Reported measurements

## C2H6O3N2 (C2/c, 104 atoms per cell, 273 K, diffraction)
Measured results
volume of the conventional unit cell: 926.4 Å³, or 8.91 Å³ per atom

## AuSn (NiAs type, P63/mmc, 4 atoms per cell)
Measured results
volume of the conventional unit cell: 89.21 Å³, or 22.30 Å³ per atom

## CoPtF6 (R-3, hexagonal axes, Z = 3)
Measured results
volume of the conventional unit cell: 299 Å³, or 12.46 Å³ per atom

## TiC (fcc, Fm-3m, Z = 4)
Measured results
volume of the conventional unit cell: 81.1 Å³, or 10.14 Å³ per atom